With r2SCAN+SOC, we obtain for In2GeS4 (Pnma) (remark: The undoped crystal's own electrons and holes change the coefficient by 10 μV/K or more up to 10¹⁸ per cm³ at 900 K, and the second set's often at heavier doping and lower temperature too. Those values hang on the gap, and on giving electrons and holes the same relaxation time. r2SCAN usually makes a gap too narrow. HSE06 gives these bands a gap of 1.30 eV) a σ$_{a}$/τ (undoped, 600 K) of 0.00049 ×10¹⁸ per Ω m s, a σ$_{a}$/τ (undoped, 900 K) of 0.017 ×10¹⁸ per Ω m s, an undoped conductivity σ along lattice vector b divided by scattering time τ at 600 K of 0.00092 ×10¹⁸ per Ω m s, an undoped conductivity σ along lattice vector b divided by scattering time τ at 900 K of 0.032 ×10¹⁸ per Ω m s, a c-axis electrical conductivity per relaxation time σ/τ of the undoped material at 600 K of 0.00035 ×10¹⁸ per Ω m s and a c-axis electrical conductivity per relaxation time σ/τ of the undoped material at 900 K of 0.011 ×10¹⁸ per Ω m s.

With r2SCAN+rVV10, we obtain for tetragonal K$_{8}$CaSe$_{6}$ (#121) an interband part of Im ε(ω) at a photon energy of 3 eV of 0.01 and an interband part of Im ε(ω) at a photon energy of 5 eV of 4.8.

Experiment gives CoSi2 (Fm-3m) a volume of 12.87 Å³/atom (diffraction). With r2SCAN, we obtain for orthorhombic CoSi$_{2}$ (#64) a mean atomic volume of 12.2 A^3/atom.

Calculations on monoclinic Li$_{3}$PdIn$_{2}$O$_{6}$ (#12) with r2SCAN yield a formation energy per atom of -1.63 eV/atom.

Calculations on SiO$_{2}$(101) [P4$_{1}$2$_{1}$2] on a 1L SnS$_{2}$ substrate, which rearranged with r2SCAN+rVV10 (remark: this method missed its lab check) yield an electronic contribution to the film's out-of-plane dielectric constant of 2.25.

Calculations on amorphous C48Si39N13 at 2.506 g/cm³ with r2SCAN+rVV10 (remark: a learned potential made the glass; this method failed its lab check; its conductivities tend to be low) yield an AF thermal conductivity at room temperature of 1.16 W/mK and a thermal diffusivity (300 K) of 0.596 mm²/s.

Calculations on a carbon interstitial defect (C$_\text{i}$) in Sc$_{40}$O$_{60}$ glass (at.%) (mean value for the sites sampled) with HSE06 (remark: this method failed its lab check; a learned potential made the glass) yield a trap level E$_{t}$ − E$_{v}$ (1-/2+) of 3.57 eV, a trap depth E$_{c}$ − E$_{t}$ (1-/2+) of 1.92 eV, a trap level E$_{t}$ − E$_{v}$ (2-/2+) of 3.61 eV and a trap depth E$_{c}$ − E$_{t}$ (2-/2+) of 1.87 eV.

Calculations on (ZrO$_{2}$)$_{0.86}$(HfO$_{2}$)$_{0.104}$(Al$_{2}$O$_{3}$)$_{0.036}$ glass with r2SCAN+rVV10 (remark: a learned potential made the glass; this method failed its lab check; its conductivities tend to be low) yield a 100 K thermal conductivity by the Allen-Feldman (AF) method of 0.479 W/mK, a 150 K thermal conductivity by the Allen-Feldman (AF) method of 0.689 W/mK, a 200 K thermal conductivity by the Allen-Feldman (AF) method of 0.840 W/mK, a 250 K thermal conductivity by the Allen-Feldman (AF) method of 0.946 W/mK, a 400 K thermal conductivity by the Allen-Feldman (AF) method of 1.11 W/mK and a 500 K thermal conductivity by the Allen-Feldman (AF) method of 1.16 W/mK.

When Na3AlF6 (P21/c) is measured, the refractive index is 1.34 (cryolite, at 589 nm, natural mineral) and the size of the birefringence is 0.001 (cryolite, monoclinic, at 589 nm, maximum birefringence). Calculations on monoclinic Na$_{3}$AlF$_{6}$ (#14) with HSE06 yield an electronic dielectric constant of 1.81, a refr. index of 1.34, a Δn of 0.001, a R (below E$_{g}$) of 0.022 and an α$_{el}$ of 5.84 Å³ per formula unit.

With r2SCAN with HSE06 band edges, we obtain for substitutional fluorine on the sulfur site (F$_\text{S}$) in rhombohedral MgS (#160) (lattice site 3a (0 0 0.53), growth environment most favourable for its incorporation) a formation energy (charge +1, Fermi level at VBM) of -1.70 eV, a formation energy (charge 0, Fermi level at VBM) of 2.00 eV and a formation energy (charge -1, Fermi level at VBM) of 5.99 eV.

Calculations on triclinic ordered Cs$_{0.4}$Na$_{0.2}$Li$_{0.4}$Br (#1) (+3% axial strain in the [100] direction) with GW (G₀W₀@r2SCAN) yield a theoretical VBM–CBM gap of 6.77 eV.

Calculations on rhombohedral Sn$_{2}$SeI$_{2}$ (#166) with HSE06 yield a theoretical lowest direct bandgap of 1.11 eV and a bandgap calculated with spin–orbit coupling (SOC) of 0.97 eV.

With r2SCAN, we obtain for orthorhombic AuScO$_{3}$ (#65) a maximum polar-mode LO frequency ω$_{LO}$ of 725 1/cm.

With r2SCAN+rVV10, we obtain for Ge$_{15}$Sb$_{17}$Te$_{47}$S$_{21}$ glass (remark: a learned potential made the glass; this method failed its lab check; its conductivities tend to be low) a 100 K thermal conductivity by the Allen-Feldman (AF) method of 0.124 W/mK, a 150 K thermal conductivity by the Allen-Feldman (AF) method of 0.129 W/mK, a 200 K thermal conductivity by the Allen-Feldman (AF) method of 0.131 W/mK, a 250 K thermal conductivity by the Allen-Feldman (AF) method of 0.132 W/mK, a 400 K thermal conductivity by the Allen-Feldman (AF) method of 0.134 W/mK and a 500 K thermal conductivity by the Allen-Feldman (AF) method of 0.134 W/mK.

With r2SCAN, we obtain for orthorhombic Y$_{2}$Pd$_{2}$Sn (#71) a mean atomic volume of 22.0 A^3/atom.

Calculations on Y3Zn4Ga4 (Immm) with r2SCAN yield a mean atomic volume of 19.3 A^3/atom.